Cu2Ni2CoO5 (space group C2/m) by r2SCAN+U -> theoretical density 6.62 g/cm3, energy relative to the most stable decomposition products 56 meV atom⁻¹
PtSeS (space group P6_3mc) by hybrid DFT (HSE06) -> calculated lowest direct bandgap 1.57 eV
UNi3B2 (space group P6/mmm) by DFT (r2SCAN) -> theoretical density 10.88 g/cm3, cohesive energy per atom 5.60 eV/atom, electronic DOS g(EF) 0.97 per eV per atom
YRu2B2 (space group Fddd) by DFT (r2SCAN) -> imaginary part of the interband dielectric function averaged over 800–2500 nm 23.4, average 700–1350 nm optical absorption per particle volume for a small spherical nanoparticle in water 4.6 μm² per μm³, average 400–700 nm optical absorption per particle volume for a small spherical nanoparticle in water 13.6 μm² per μm³
Y3BiSe6 (space group P2_1/m) by r2SCAN+rVV10 -> theoretical density 6.26 g/cm3, energy relative to the most stable decomposition products 21 meV atom⁻¹, cohesive energy per atom 4.91 eV/atom
zinc-blende GaAs (space group F-43m) by RPBE -> conduction-band effective mass 0.03 m_e [lab value: electron mass 0.067 m_e (zinc blende, literature value)]
AuCu3-type ScIn3 by DFT-PBEsol (remark: without LO-TO splitting) -> highest phonon wavenumber at q = 0 (without LO–TO splitting) 190 cm^-1
Ba4Mo13O14N7 (space group Pmna) by DFT (r2SCAN) -> G 130 GPa, Young's modulus 326 GPa